DFT-r2SCAN predicts that BiNiO3 (R3c) has a largest atomic moment of 1.40 μB, a magnetisation of 0.00 T and a lead of parallel spins over the best other order of -10 meV per magnetic atom. As measured, BiNiO3 (P-1) has an ordered moment of 1.76 μB (for Ni, 5 K, neutron powder diffraction).
DFT-PBEsol gives H4PPd7V3 (Pmmm) a largest atomic moment of 1.21 μB, a magnetisation of 0.20 T and a size of the spin polarisation at Fermi level of 31 %.
r2SCAN+rVV10 predicts that Cu3O6Sr2Y (P4/mmm) has a largest atomic moment of 0.22 μB, a magnetisation of 0.00 T, a size of the spin polarisation at Fermi level of 0.0 % and a lead of parallel spins over the best other order of -8.1 meV per magnetic atom.
DFT-r2SCAN predicts that MnNiS2 (P3m1) has a largest atomic moment of 4.01 μB, a magnetisation of 0.53 T, a size of the spin polarisation at Fermi level of 89 % and a lead of parallel spins over the best other order of 42 meV per magnetic atom.
DFT-r2SCAN gives NaSe4V3 (C2/m) a largest atomic moment of 2.24 μB, a magnetisation of 0.00 T, a size of the spin polarisation at Fermi level of 0.0 % and a lead of parallel spins over the best other order of -39 meV per magnetic atom.
DFT-r2SCAN predicts that CmB6 (Pm-3m) has a largest atomic moment of 6.70 μB, a magnetisation of 0.00 T, a size of the spin polarisation at Fermi level of 0.0 % and a lead of parallel spins over the best other order of -24 meV per magnetic atom.
r2SCAN+U predicts that Fe5Na4O10 (P1) (remark: the magnetic order is undecided) has a largest atomic moment of 3.99 μB, a magnetisation of 0.00 T and a lead of parallel spins over the best other order of -1 meV per magnetic atom.
r2SCAN+rVV10 gives CMnN2 (Pnma) a largest atomic moment of 3.81 μB, a magnetisation of 0.00 T and a lead of parallel spins over the best other order of -170 meV per magnetic atom.
r2SCAN+U predicts that BrCl3MgV (P2/m) has a largest atomic moment of 2.40 μB, a magnetisation of 0.00 T and a lead of parallel spins over the best other order of -113 meV per magnetic atom.
r2SCAN+U predicts that Ba2CoGeO6 (P2_1) has a largest atomic moment of 2.94 μB, a magnetisation of 0.00 T and a lead of parallel spins over the best other order of -3.6 meV per magnetic atom.
r2SCAN+rVV10 gives Cu3O4Tl (Fm-3m) a largest atomic moment of 0.46 μB, a magnetisation of 0.00 T, a size of the spin polarisation at Fermi level of 83 % and a lead of parallel spins over the best other order of -30 meV per magnetic atom.
DFT-r2SCAN predicts that F2Pd (P2_1/c) has a largest atomic moment of 1.35 μB, a magnetisation of 0.00 T and a lead of parallel spins over the best other order of -100 meV per magnetic atom.
r2SCAN+U predicts that Cr3Mn2O8 (C2/m) has a largest atomic moment of 3.73 μB, a magnetisation of 1.35 T, a size of the spin polarisation at Fermi level of 100 % and a lead of parallel spins over the best other order of 4 meV per magnetic atom.
DFT-r2SCAN gives Gd2IrAu3Ga4 (P4mm) a largest atomic moment of 7.16 μB, a magnetisation of 0.00 T, a size of the spin polarisation at Fermi level of 0.0 % and a lead of parallel spins over the best other order of -8 meV per magnetic atom.
DFT-r2SCAN predicts that Ac2NiMnO6 (R-3) has a largest atomic moment of 2.65 μB, a magnetisation of 0.48 T and a lead of parallel spins over the best other order of 45 meV per magnetic atom.
DFT-r2SCAN predicts that LaMnSi (P4/nmm) has a largest atomic moment of 3.64 μB and a lead of parallel spins over the best other order of -146 meV per magnetic atom. Measurements on it find an ordered moment of 3.27 μB (powder, for Mn, 1.4 K, neutron diffraction).
DFT-r2SCAN gives AsGdPt (P6_3mc) a largest atomic moment of 7.05 μB, a magnetisation of 1.33 T, a size of the spin polarisation at Fermi level of 62 % and a lead of parallel spins over the best other order of 6 meV per magnetic atom.
r2SCAN+U gives Ba4Ni3O9 (Imm2) (remark: the magnetic order is undecided) a largest atomic moment of 1.65 μB, a magnetisation of 0.10 T and a lead of parallel spins over the best other order of 0.0 meV per magnetic atom.
DFT-r2SCAN gives Y2CoN3 (Immm) (remark: the magnetic order is undecided) a largest atomic moment of 1.42 μB, a magnetisation of 0.31 T, a size of the spin polarisation at Fermi level of 81 % and a lead of parallel spins over the best other order of 0.0 meV per magnetic atom.
DFT-r2SCAN gives NZr2 (P-3m1) a largest atomic moment of 0.08 μB, a magnetisation of 0.13 T, a size of the spin polarisation at Fermi level of 41 % and a lead of parallel spins over the best other order of 4 meV per magnetic atom.
DFT-r2SCAN gives LiNiO8Se2 (P-1) a largest atomic moment of 0.91 μB, a magnetisation of 0.00 T and a lead of parallel spins over the best other order of -1 meV per magnetic atom.
r2SCAN+rVV10 predicts that As2Cr4O9 (P321) has a largest atomic moment of 2.34 μB, a magnetisation of 0.00 T and a lead of parallel spins over the best other order of -133 meV per magnetic atom.
r2SCAN+U predicts that F6K2NiPd (P4/mmm) has a largest atomic moment of 1.70 μB and a magnetisation of 0.00 T.
r2SCAN+rVV10 gives Cl4FeRb (I-42m) a largest atomic moment of 3.79 μB, a magnetisation of 0.30 T and a lead of parallel spins over the best other order of 1 meV per magnetic atom.